{"formula": "C2H8N8O6", "sg": "P-1", "xc": "r2SCAN+rVV10", "effective mass of holes at 14° to the bc-plane normal [m₀]": 1.1, "effective mass of holes at 14° to the b-axis [m₀]": 2.6}
{"formula": "Nb2RhCo", "sg": "P4/mmm", "case": "(1 1 0) slab, film thickness 7.9 Å", "xc": "PBEsol", "density of states within about 0.2 eV of the Fermi energy [states/eV per atom]": 1.091}
{"formula": "Rb2GeBr2Cl4", "sg": "I4/mmm", "xc": "r2SCAN+rVV10", "absolute value of eQV_zz/h at the germanium nucleus [MHz]": 1.16, "highest NQR transition frequency for Ge [MHz]": 0.193, "EFG tensor eigenvalue Vzz for Br [×10²¹ V/m²]": 41.9, "asymmetry parameter of the electric field gradient at Br": 0.00, "absolute value of eQV_zz/h at the bromine nucleus [MHz]": 313, "highest NQR transition frequency for Br [MHz]": 157}
{"formula": "LuRhIn5", "sg": "P4/mmm", "xc": "r2SCAN", "heat of formation [eV per atom]": -0.47}
{"formula": "La2Zn4GaAl3", "sg": "P-4m2", "case": "neutral vacant La site, supercell size: 30 atoms", "xc": "HSE06", "density of states within about 0.4 eV of the Fermi energy [states/eV per atom]": 0.288}
{"formula": "Ca6SiBi2", "sg": "P-62m", "xc": "r2SCAN+rVV10", "remark": "metallic, and in good metals electrons carry most of the heat", "B/G": 1.48, "speed of longitudinal sound waves [km/s]": 4.16, "transverse sound velocity [km/s]": 2.48, "mean sound speed [km/s]": 2.74, "Debye temperature [K]": 261, "minimum lattice contribution to the thermal conductivity [W m-1 K-1]": 0.52}
{"formula": "Ag2AlBO4", "sg": "I-4", "case": "hole transport", "xc": "HSE06 + SOC", "remark": "The holes are so heavy that they may hop rather than move in bands, which the calculation assumes", "S (900 K, doping 1e+18 cm⁻³) [μV K⁻¹]": 891, "S (900 K, doping 1e+19 cm⁻³) [μV K⁻¹]": 693, "S (900 K, doping 1e+20 cm⁻³) [μV K⁻¹]": 494, "S (900 K, doping 1e+21 cm⁻³) [μV K⁻¹]": 295}
{"formula": "Mn2Ge", "sg": "P63/mmc", "case": "(0001) biaxial strain, ε = +1%", "xc": "r2SCAN", "lowest Γ-point phonon frequency excluding acoustic modes (imaginary reported as negative) [cm-1]": 113.1}
{"formula": "TlHgScF6", "sg": "P312", "xc": "r2SCAN shifted to the HSE06 gap", "direct absorption onset at α = 1 μm⁻¹ [eV]": 4.35, "calculated offset of the absorption onset above the band gap [eV]": 0.12, "direct absorption onset at α = 10 μm⁻¹ [eV]": 4.73, "direct optical absorption coefficient α at λ = 589 nm [per μm]": 0.00, "η_max of an ideal 0.5 μm thick solar cell (direct transitions only) [%]": 0.0}
{"formula": "Ta4Pd3Se16", "sg": "C2/m", "xc": "r2SCAN+rVV10", "DOS(EF) (with SOC) [per eV per atom]": 0.23}
{"formula": "Pd2Ge (10-10) on a GaAs (110) substrate", "xc": "r2SCAN+rVV10", "remark": "this method failed a lab check: work of separation", "W_sep [J m⁻²]": 1.56}
{"formula": "VRh4Zn2In", "sg": "P4/mmm", "xc": "r2SCAN", "remark": "metallic, and in good metals electrons carry most of the heat", "B/G": 2.84, "speed of longitudinal sound waves [km/s]": 5.37, "transverse sound velocity [km/s]": 2.63, "mean sound speed [km/s]": 2.95, "Debye temperature [K]": 363, "minimum lattice contribution to the thermal conductivity [W m-1 K-1]": 1.0}
{"formula": "olivine-type MgAl2S4", "case": "F incorporated on the S sublattice, 8d site (0.16, 0.5, 0.24), growth conditions most favorable to the defect", "xc": "r2SCAN with HSE06 band edges", "midgap formation energy [eV]": 0.45}
{"formula": "EuCu2O4", "sg": "I41/a", "xc": "r2SCAN", "net magnetization [μB per atom]": 1.00}
{"formula": "La6PaO12", "sg": "R-3", "xc": "r2SCAN", "O-site μ_spin magnitude (incl. SOC) [μ_B]": 0.08, "net spin moment with SOC [μB per formula unit]": 0.98}
{"formula": "Ba2CoSi2O7", "sg": "C2/c", "xc": "r2SCAN+U", "elastic tensor component C11 [GPa]": 156, "elastic tensor component C12 [GPa]": 54.2, "elastic tensor component C13 [GPa]": 64.5, "elastic tensor component C22 [GPa]": 128, "elastic tensor component C23 [GPa]": 51.1, "elastic tensor component C33 [GPa]": 138}
{"formula": "Co2OS", "sg": "I-42d", "xc": "r2SCAN", "remark": "not the ground state; doubtful", "heat of formation [eV per atom]": -0.47}
{"formula": "W3TeO12", "sg": "P1", "xc": "r2SCAN+U", "net magnetization [μB per atom]": 0.00}
{"formula": "C4H8N2O3", "sg": "P21", "case": "under 2 GPa pressure", "xc": "HSE06+D3", "volume per atom [Å^3/atom]": 7.4, "measured": "C4H8N2O3 (P21) at ambient pressure: volume = 8.03 Å³/atom (90 K, diffraction)"}
{"formula": "Cs4AuCl3", "sg": "Pm-3m", "xc": "PBEsol", "electron effective mass [m₀]": 0.61}
{"formula": "MgSnS2", "sg": "Pmm2", "xc": "PBEsol", "heat of formation [eV per atom]": -0.90}
{"formula": "CuNCO", "sg": "P21/m", "case": "(001) biaxial strain, ε = -1.5%", "xc": "G0W0+BSE", "ground-state direct-exciton binding energy [eV]": 1.159, "first bright exciton energy EX [eV]": 4.040, "index of refraction n at a wavelength of 589 nm accounting for electron-hole attraction": 1.971}
{"formula": "barium tetragermanate-type BaSi4O9", "sg": "P321", "case": "Al incorporated on the Si sublattice, 1a site at (0, 0, 0)", "xc": "r2SCAN with HSE06 band edges", "emission FWHM at 300 K for electron capture in charge state 0 [eV]": 0.85}
{"formula": "CoSb3", "sg": "Im-3", "xc": "r2SCAN", "electron density-of-states effective mass [m₀]": 1.1, "effective DOS Nc (T = 300 K) [per cm³]": 3e+19, "energy difference between the first and second conduction bands [eV]": 0.00, "effective mass of a hole (m*h) [m₀]": 0.13, "hole DOS mass mdh [m₀]": 0.11, "valence band effective density of states Nv at 300 K [per cm³]": 9.4e+17, "measured": "hole mass = 0.16 m_e (skutterudite, single crystal, approximate, p-type, from transport)"}